{"formula": "Tl4GeBi2S", "sg": "I-42m", "xc": "DFT (PBEsol)", "V/N [Å³ per atom]": 35}
{"formula": "C8H12F6N3P", "sg": "P-1, triclinic", "xc": "r2SCAN+rVV10", "V/N [Å³ per atom]": 9}
{"formula": "NbAu2", "sg": "Cmmm", "xc": "BEEF-vdW", "V/N [Å³ per atom]": 18, "observed": "NbAu2 (P6/mmm): volume 16.69 Å³/atom (diffraction)"}
{"formula": "CaMn2Si4O12", "sg": "P1, triclinic", "xc": "r2SCAN+U", "V/N [Å³ per atom]": 11}
{"formula": "antiperovskite Mn3NiN", "xc": "r2SCAN meta-GGA", "V/N [Å³ per atom]": 12, "observed": "volume 11.74 Å³/atom (diffraction)"}
{"formula": "C20H14", "sg": "P21", "xc": "r2SCAN+rVV10", "V/N [Å³ per atom]": 9, "observed": "volume 9.96 Å³/atom (180 K, diffraction)"}
{"formula": "La5As4Sb", "sg": "I4/mmm, tetragonal", "case": "+0.75% biaxial strain in the (001) plane", "xc": "PET-OMat-S (machine-learned potential)", "V/N [Å³ per atom]": 31}
{"formula": "Rb2Np2O7", "sg": "Imma, orthorhombic", "xc": "r2SCAN+U", "V/N [Å³ per atom]": 17}
{"formula": "La2MnO2Se2", "sg": "Cmc21, orthorhombic", "xc": "r2SCAN meta-GGA", "V/N [Å³ per atom]": 21}
{"formula": "In3S4", "sg": "R-3m, rhombohedral", "xc": "r2SCAN+rVV10", "V/N [Å³ per atom]": 22, "observed": "In3S4 (Fd-3m): volume 22.02 Å³/atom (diffraction)"}
{"formula": "KC2O4N5·2H2O", "sg": "P1, triclinic", "xc": "r2SCAN+rVV10", "V/N [Å³ per atom]": 11}
{"formula": "Sr(BF4)2", "sg": "P-3m1, trigonal", "xc": "r2SCAN+rVV10", "V/N [Å³ per atom]": 12, "observed": "Sr(BF4)2 (Pbca): volume 11.90 Å³/atom (200 K, diffraction)"}
{"formula": "Ga2Al8P4SbAs5", "sg": "C2", "xc": "r2SCAN meta-GGA", "V/N [Å³ per atom]": 22}
{"formula": "MnVCl6", "sg": "P1, triclinic", "xc": "r2SCAN+U+rVV10", "V/N [Å³ per atom]": 23}
{"formula": "FeSbTe", "sg": "P21/c", "xc": "r2SCAN+rVV10", "V/N [Å³ per atom]": 20}
{"formula": "CuMnVO4", "sg": "Cmcm, orthorhombic", "xc": "r2SCAN meta-GGA", "V/N [Å³ per atom]": 11, "observed": "volume 11.67 Å³/atom (293 K, diffraction)"}